First-principles data

crystal  space group  case  method  remark  result  expt.
InGa2As3  Cc  -  r2SCAN+SOC  The undoped crystal's own electrons and holes change the coefficient by 10 μV/K or more up to 10¹⁸ per cm³ at 900 K, and the second set's often at heavier doping and lower temperature too. Those values hang on the gap, and on giving electrons and holes the same relaxation time. r2SCAN usually makes a gap too narrow. HSE06 gives these bands a gap of 0.91 eV  intrinsic conductivity normalised by the relaxation time τ at 300 K 1.9e-05 ×10¹⁸ per Ω m s; intrinsic conductivity normalised by the relaxation time τ at 600 K 0.013 ×10¹⁸ per Ω m s; intrinsic conductivity normalised by the relaxation time τ at 900 K 0.14 ×10¹⁸ per Ω m s  -
monoclinic MgVSi2O6  C2/c  -  HSE06  -  maximum magnitude of the atomic-sphere moment μ(V) 2.27 Bohr magnetons  -
orthorhombic BaY2MgO5  Immm  electron carriers  HSE06+SOC  -  thermoelectric power at 300 K and a carrier density of 1e+18 cm⁻³ -457 μV/K; thermoelectric power at 300 K and a carrier density of 1e+19 cm⁻³ -263 μV/K; thermoelectric power at 300 K and a carrier density of 1e+20 cm⁻³ -99 μV/K; thermoelectric power at 300 K and a carrier density of 1e+21 cm⁻³ -28 μV/K  -
orthorhombic La2OTe2  Ibam  -  r2SCAN+rVV10  -  bulk-to-shear modulus ratio 2.50; longitudinal speed of sound 3.88 km s⁻¹; shear wave velocity 1.98 km s⁻¹; Debye-averaged speed of sound 2.22 km s⁻¹; Debye temperature T_D 218 K; glass limit of κ_lat 0.47 W/m-K  -
hexagonal La3AuGa3Ge2  P-62m  -  r2SCAN  -  calculated energy gap including spin-orbit interaction 0.00 eV  -
monoclinic Pd4Pt5Cu2  C2/m  -  r2SCAN  -  bare Drude plasma energy 3.72 eV; lowest principal unscreened plasma frequency 3.38 eV; localized surface plasmon resonance quality factor −ε_1/ε_2 at 633 nm 0.93; solar absorptivity of the opaque material 24 %; daylight transmittance of a 10 nm film 20 %; hyperbolic spectral bandwidth Δ(ħω) 0.00 eV  -
tetragonal Mn3Ga (001) with a cubic HoTl (100) overlayer  -  -  r2SCAN+rVV10  -  interface separation energy 2.72 J m⁻²; minimum atom–atom distance between film and substrate 3.05 Å; contact potential difference Φ(HoTl) − Φ(Mn3Ga) -0.82 eV  -
tetragonal NiAgCu5  I4mm  (100) surface plane, 6.6 Å film  PBEsol  -  mean distance to the closest neighbouring atom 2.441 Å; film thickness measured between the outermost atomic centers 5.633 Å; minimum atomic pair distance r_min 2.366 Å  -
hexagonal CsAcO2  P63/mmc  -  r2SCAN  -  E_form -2.73 eV/atom  -
rhombohedral MnGe2Te4  R-3m  -  r2SCAN+rVV10  metallic, and in good metals electrons carry most of the heat  bulk-to-shear modulus ratio 1.80; longitudinal speed of sound 3.13 km s⁻¹; shear wave velocity 1.77 km s⁻¹; Debye-averaged speed of sound 1.97 km s⁻¹; Debye temperature T_D 195 K; glass limit of κ_lat 0.41 W/m-K  -
monoclinic Y6BiP2Se3  C2/m  -  r2SCAN+rVV10  -  yttrium 4d density of states at the Fermi energy per eV per yttrium atom 0.53; bismuth 6s density of states at the Fermi energy per eV per bismuth atom 0.005; bismuth 6p density of states at the Fermi energy per eV per bismuth atom 0.13; phosphorus 3p density of states at the Fermi energy per eV per phosphorus atom 0.044; selenium 4p density of states at the Fermi energy per eV per selenium atom 0.066  -
hexagonal Th7Rh3  P63mc  -  PET-OMATPES (a learned potential that was trained on r2SCAN), at its own relaxed structure and not DFT's  -  E_form -0.62 eV/atom  formation enthalpy = -757.3 kJ/mol (hexagonal, 298 K)
orthorhombic U3Fe2Si7  Cmmm  -  r2SCAN  -  average QTAIM atomic volume of U 19.6 Å3; average QTAIM atomic volume of Fe 13.5 Å3; average QTAIM atomic volume of Si 16.0 Å3  -
cubic Tl2SiF6  Fm-3m  -  HSE06  -  calculated bandgap 6.05 eV  -
monoclinic Rb2HfCl2I4  C2/m  +1% uniaxial strain along [100]  PBEsol  -  E_strain 0.224 meV/atom; uniaxial stress σ (positive in tension) 0.195 GPa  -
triclinic Li2SrPaBr8  P-1  -  r2SCAN+rVV10  -  calculated minimum vertical gap between the valence and conduction bands 1.16 eV; calculated energy gap including spin-orbit interaction 0.99 eV  -
cubic perovskite NaTaO3  -  -  r2SCAN  -  average volume per atom 12.3 Å^3/atom  volume = 12.15 Å³/atom (diffraction)
Mn2Co  Imma  -  r2SCAN  -  E_form -0.11 eV/atom  -
orthorhombic NdMg4Ga2  Cmmm  (131) surface plane  r2SCAN  -  surface energy per unit area 0.89 J m⁻²  -
monoclinic ScV(PO4)2  C2/m  -  r2SCAN+U  -  rms vibrational amplitude of scandium along a single axis at T = 298 K 0.075 Å; rms vibrational amplitude of vanadium along a single axis at T = 298 K 0.064 Å; rms vibrational amplitude of phosphorus along a single axis at T = 298 K 0.062 Å; rms vibrational amplitude of oxygen along a single axis at T = 298 K 0.080 Å  -
Si0.5Al0.25P0.25O2 glass  -  -  r2SCAN+rVV10  a learned potential made the glass  material density 2.41 g/cm³  -
triclinic BaSb2F12  P-1  fluorine vacancy, site 2i at 0.46 0.78 0.09  r2SCAN+rVV10 with HSE06 band edges  further charges may be stable  emission linewidth at 300 K for hole capture by the 0 charge state 0.90 eV  -
monoclinic Sc4AsTeSe2  P2/m  -  r2SCAN  -  elastic stiffness constant C44 62.8 GPa; elastic stiffness constant C55 61.7 GPa; elastic stiffness constant C66 48.0 GPa; elastic stiffness constant C15 -18.5 GPa; elastic stiffness constant C25 20.0 GPa; elastic stiffness constant C35 2.2 GPa  -
monoclinic Ni2CoSi  P21/m  -  r2SCAN  -  μ_0M_s 0.47 T; spin polarization at E_F -45 %  -
BaTa2O6  P-31m  interstitial Ba  r2SCAN with HSE06 band edges  further charges may be stable  (2+/+) level relative to the valence band maximum 4.79 eV; (2+/+) level's depth below the conduction band minimum 1.14 eV; (+/0) level relative to the valence band maximum 4.90 eV; (+/0) level's depth below the conduction band minimum 1.03 eV  -
AgTlS  P3m1  on the lattice of KTlS  N12-SX  -  calculated bandgap 0.89 eV  -
triclinic C7H11NO8Sr  P-1  -  r2SCAN+rVV10  -  elastic stiffness constant C24 1.0 GPa; elastic stiffness constant C25 -1.9 GPa; elastic stiffness constant C26 0.4 GPa; elastic stiffness constant C34 2.0 GPa; elastic stiffness constant C35 -12.3 GPa; elastic stiffness constant C36 10.8 GPa  -
monoclinic Cs5H2F3  C2/m  -  r2SCAN+rVV10  -  ΔE_hull 34 meV/atom; cohesive energy 2.96 eV/atom; D_calc 4.11 g/cm³  -
gamma-InSe  R3m  -2% uniaxial strain along [1-100]  HSE06+D3  -  length of lattice vector a 3.975 Å; c 25.80 Å; D_calc 5.398 g/cm³; mean distance to the closest neighbouring atom 2.626 Å; minimum first-shell distance around Se 2.626 Å; longest Se bond length in the first coordination shell 2.637 Å  unstrained InSe (rhombohedral, R3m): density = 5.59 g/cm³; unstrained InSe (γ-3R, R3m): a = 4, c = 24.946 Å (single crystal)
monoclinic NaCa2Al2(PO4)2(OH)F4·2H2O  P21/m  -  r2SCAN shifted to the HSE06 gap  -  n(0) 1.56; electronic contribution to the dielectric constant 2.42; n(589 nm) 1.57; double refraction at long wavelengths 0.018; optical birefringence at 589 nm 0.019; Abbe number 91  refractive index = 1.563 (morinite, at 589 nm, middle principal value)
tetragonal ZnGeP2 (100)/tetragonal ZnSiAs2 (100) interface, coincidence cell 3  -  -  r2SCAN+rVV10 with dielectric-dependent hybrid r2SCAN band edges  not checked against measurements  hole barrier from ZnGeP2 into ZnSiAs2 -0.22 eV; electron barrier from ZnSiAs2 into ZnGeP2 -0.12 eV  -
tetragonal FeCo2Si  P4/mmm  on the lattice of FeCo2Ga  PBEsol  -  atomic orbital magnetic moment (most magnetic element) 0.066 Bohr magnetons  -